Calculated properties

crystal & symmetry & case & measured & theory & remark & result \\
\hline
MgZn$_6$S$_3$Te$_4$ & Cm & P-for-Te substitution (PTe) (site 3 of 4), 1 in 12 & - & MACE-MPA-0 (machine-learned potential) & - & energy of substitution 0.61 eV \\
Na3AlCr2S6 & C2/m & - & - & DFT-r2SCAN & - & VB effective density of states at 300 K 1.9e+20 cm⁻³; spacing between the uppermost valence band and the next one of like spin 0.00 eV; energy separation between the spin-up and spin-down valence-band maxima 0.08 eV \\
K$_2$La$_2$O(BO$_3$)$_2$ & P2$_1$/c & - & - & DFT-r2SCAN & - & hole effective mass along c 4.7 m0; hole effective mass along [010] 11 m0 \\
NbCr2C2 & R-3m & - & - & DFT-HSE06 & - & lowest ω$_{opt}$(Γ) (< 0 if imaginary) 120.7 1/cm \\
TaNb$_2$Ti$_2$Mo & Cmmm & - & - & DFT-HSE06 & - & lowest ω$_{opt}$(Γ) (< 0 if imaginary) -93.63 1/cm \\
TlIn$_2$GaCl$_4$ & P2/m & - & - & r²SCAN+rVV10 & - & nearest-neighbour bond length d(Ga–Cl) 3.05 Å; nearest-neighbour bond length d(In–Cl) 3.12 Å; nearest-neighbour bond length d(Tl–Cl) 3.14 Å \\
SrNbRuAs$_2$ & I-4m2 & - & - & DFT-r2SCAN & - & partial DOS of Sr 4d states at E$_F$ per eV and Sr atom 0.10; partial DOS of Nb 4d states at E$_F$ per eV and Nb atom 0.72; partial DOS of Ru 4d states at E$_F$ per eV and Ru atom 1.01; partial DOS of As 4s states at E$_F$ per eV and As atom 0.015; partial DOS of As 4p states at E$_F$ per eV and As atom 0.14 \\
La$_2$Fe$_3$CoGe$_4$ (041) surface & C222 & no spin & - & DFT-PBEsol & - & surface energy per unit area 1.63 J/m^2 \\
WPt$_2$ & Immm & at 300 K & - & DFT-r2SCAN & - & median speed of heat-carrying phonons along the highest-κ direction 1.4 km/s; median relaxation time τ of the heat carriers in the direction of maximum thermal conductivity 15 ps \\
Na$_2$NiSi$_{17}$ & Imma & - & - & DFT-HSE06 & - & theoretical band gap 0.00 eV \\
MnNiZn & Imm2 & - & - & DFT-r2SCAN & - & interband part of Im ε(ω) at a photon energy of 0.5 eV 13; interband part of Im ε(ω) at a photon energy of 0.75 eV 5.7; interband part of Im ε(ω) at a photon energy of 1 eV 9.9; interband part of Im ε(ω) at a photon energy of 1.25 eV 11; interband part of Im ε(ω) at a photon energy of 1.5 eV 10; interband part of Im ε(ω) at a photon energy of 2 eV 13 \\
CuAu$_5$Bi & P4/mmm & - & - & DFT-r2SCAN & - & density of states at the Fermi level with spin-orbit coupling 0.44 per eV per atom \\
GaS & P-6m2 & - & GaS (P63/mmc): refractive index 2.715 (at 633 nm); GaS (beta, hexagonal layered, P63/mmc): refractive index 2.65 (single crystal, at 1000 nm, in the basal plane, 300 K, optical transmission and reflection) & DFT-r2SCAN & - & ordinary refractive index 2.531; refractive index n$_c$ (E ∥ c) 2.214 \\
Cu$_2$PdGeSe$_4$ & I-42m & - & - & DFT-r2SCAN & - & enthalpy of formation -0.25 eV per atom \\
Sr$_2$GaRhO$_5$ & Cmc2$_1$ & - & - & r²SCAN + SOC & - & spin splitting ΔE$_{VB}$ 3 meV; spin-splitting coefficient α$_{VB}$ 0.06 eV Å; conduction-electron spin splitting 0.00 meV \\
Cu$_2$SiSeS$_2$ & Imm2 & - & - & r²SCAN + SOC & The undoped crystal's own electrons and holes change the coefficient by 10 μV/K or more up to 10¹⁹ per cm³ at 600 K and up to 10²⁰ at 900 K, and the second set's often at heavier doping and lower temperature too. Those values, of which some even have their sign reversed, hang on the gap, and on giving electrons and holes the same relaxation time. r2SCAN usually makes a gap too narrow. HSE06 gives these bands a gap of 1.26 eV & undoped Seebeck coefficient at 300 K -370 μV K⁻¹; undoped Seebeck coefficient at 600 K -227 μV K⁻¹; undoped Seebeck coefficient at 900 K -187 μV K⁻¹ \\
MgTiV(PO$_4$)$_3$ & Cc & - & - & r²SCAN+U & - & energy separation between the spin-up and spin-down valence band maxima 1.86 eV; E$_{CBM}$(opposite spin) − E$_{CBM}$ 0.06 eV \\
Ag$_2$MnF$_6$ (10-10) surface & P-3 & - & - & r²SCAN+U & - & surface energy per unit area 0.35 J/m^2 \\
AsS2 & C2/m & +2% uniaxial strain along [010] & - & GLLB-SC & - & electron effective mass m* 0.60 m0 \\
C$_{28}$H$_{12}$F$_4$N$_4$O$_2$S$_2$ & P-1 & - & - & HSE06+D3(BJ) & - & theoretical band gap 0.75 eV \\
RbPt$_2$Te$_3$ & R-3m & - & - & r²SCAN+rVV10 shifted to the HSE06 gap & - & refractive index extrapolated to infinite wavelength 3.39; electronic dielectric constant 11.5; real refractive index (589 nm) 3.66; birefringence Δn at long wavelengths 0.852; birefringence Δn at 589 nm 1.174; E$_{onset}$ (direct absorption, α = 1/μm) 1.02 eV \\
SrGa$_2$Te$_2$Se$_2$ & Cccm & - & - & r²SCAN+rVV10 & - & hydrostatic pressure coefficient of the energy gap -41.4 meV/GPa; theoretical bandgap volume deformation potential α$_V$ 1.29 eV; theoretical a$_V$ (lowest direct gap) 0.64 eV; bulk modulus 31.1 GPa \\
tetragonal Ni$_3$P(101) on orthorhombic ScAlO$_3$(110) & - & - & - & r²SCAN+rVV10 with HSE06 band edges & this method failed a lab check: a barrier's change between two metals on one substrate & electron barrier height 2.89 eV; hole barrier height 3.65 eV \\
Ba$_2$Sr$_2$Ti$_2$Nb$_4$O$_{13}$ & Fmm2 & - & - & DFT-r2SCAN & - & bulk modulus B$_0$ 142 GPa \\
MgAu$_6$Ga & P4/mmm & - & - & DFT-r2SCAN & - & atomic volume 17.3 Å³/atom \\
Ag$_2$HgTeBr$_2$ & Cmc2$_1$ & - & - & r²SCAN+rVV10 & - & enthalpy of formation -0.34 eV per atom \\
Sn3(PO4)2 & C2/c & - & Sn3(PO4)2 (amorphous): density 3.823 g/cm³ (290 K) & DFT-r2SCAN & - & E_above_hull 23 meV atom⁻¹; cohesive energy per atom 4.99 eV per atom; D$_{calc}$ 4.38 g/cm3; ΔE$_f$ with SOC -1.963 eV per atom \\
MgZrMn$_2$Ge$_2$ & P4mm & - & - & DFT-r2SCAN & - & resistivity × MFP, worst axis 98.6 ×10⁻¹⁶ Ω m² \\
Co$_3$PtNi$_3$ & P6$_3$/m & - & - & DFT-r2SCAN & - & net magnetization 1.20 Bohr magnetons per atom \\
GaSBr & Pmn2$_1$ & atomically thin sheet, 3 layers & - & r²SCAN+D3(BJ) & - & cleavage energy 0.23 J/m^2 \\
Sr$_2$MgGa$_3$Sn$_4$ & P-4m2 & - & - & DFT-r2SCAN & - & theoretical band gap 0.00 eV \\
ScNi4Si2 & P42/mnm & (110) surface, no spin & - & DFT-r2SCAN & - & surface energy per unit area 2.18 J/m^2 \\